According to DFT (PBEsol), cubic ScPtCo₄ in F4̄3m has an atomic volume of 13 Å³/atom.
According to r2SCAN meta-GGA, orthorhombic CuTcO₄ in Cmcm has an atomic volume of 13 Å³/atom.
According to r2SCAN meta-GGA, monoclinic MgIn₂ in C2/c (remark: doubtful) has an atomic volume of 24 Å³/atom.
According to r2SCAN meta-GGA, tetragonal SrPd₄Pt₂ in I4/mmm has an atomic volume of 17 Å³/atom.
At the BEEF-vdW level, Ga5AlN3As3 in P3m1 shows an atomic volume of 17 Å³/atom.
According to SCAN, Cu3Au-type MnPt₃ (under biaxial strain of -1% in the (111) plane) has an atomic volume of 14 Å³/atom. Measurements on unstrained MnPt3 (Pm-3m) find a volume of 14.83 Å³/atom (diffraction).
At the r2SCAN meta-GGA level, Ti8CN4 in R-3m shows an atomic volume of 12 Å³/atom.
At the r2SCAN+rVV10 level, CsUSe2 in P63/mmc shows an atomic volume of 34 Å³/atom.
At the r2SCAN+D4 level, Ca2Zn3S4Se in I-4m2 shows an atomic volume of 24 Å³/atom.
At the r2SCAN meta-GGA level, orthorhombic RhPdPt in Pmmn shows an atomic volume of 15 Å³/atom.
According to r2SCAN meta-GGA, rhombohedral Nb₇Pt in R3̄m has an atomic volume of 18 Å³/atom.
According to vdW-DF3-opt2, hexagonal Cs₆Pt₇Ge₇ in P6̄ has an atomic volume of 31 Å³/atom.
According to r2SCAN+D3(BJ)-ATM, monoclinic SrSbN in P2₁/m has an atomic volume of 24 Å³/atom.
At the r2SCAN+U level, trigonal Sr₃Fe₂IrO₉ in P3̄m1 shows an atomic volume of 12 Å³/atom.
At the r2SCAN meta-GGA level, cubic NbPt₂ in Fd3̄m shows an atomic volume of 17 Å³/atom. As measured, NbPt2 (Immm) has a volume of 15.60 Å³/atom (diffraction).
According to r2SCAN meta-GGA, NiAl6TiO12 in P-1 has an atomic volume of 9 Å³/atom.
At the r2SCAN meta-GGA level, orthorhombic B₇N₃P₃As in Imm2 shows an atomic volume of 9 Å³/atom.
At the r2SCAN+rVV10 level, triclinic SiAs₂Se₇ in P1 shows an atomic volume of 29 Å³/atom.
According to r2SCAN+U, monoclinic K₂Co(SeO₃)₂ in C2/m has an atomic volume of 15 Å³/atom.
According to r2SCAN meta-GGA, orthorhombic Sm₃NiSi₂ in Pnma has an atomic volume of 23 Å³/atom.
According to r2SCAN+U, tetragonal CaMg₃₀NiO₃₂ in P4/mmm has an atomic volume of 9 Å³/atom.
According to MACE-MPA-0 (machine-learned potential), Co2PdPt4 in I4mm has an atomic volume of 14 Å³/atom.
At the r2SCAN meta-GGA level, Heusler Fe2TiSn in Fm-3m shows an atomic volume of 14 Å³/atom. When it is measured, the volume is 14.01 Å³/atom (diffraction).
According to r2SCAN meta-GGA, monoclinic Mn₃NiSi₄ in P2₁ has an atomic volume of 12 Å³/atom.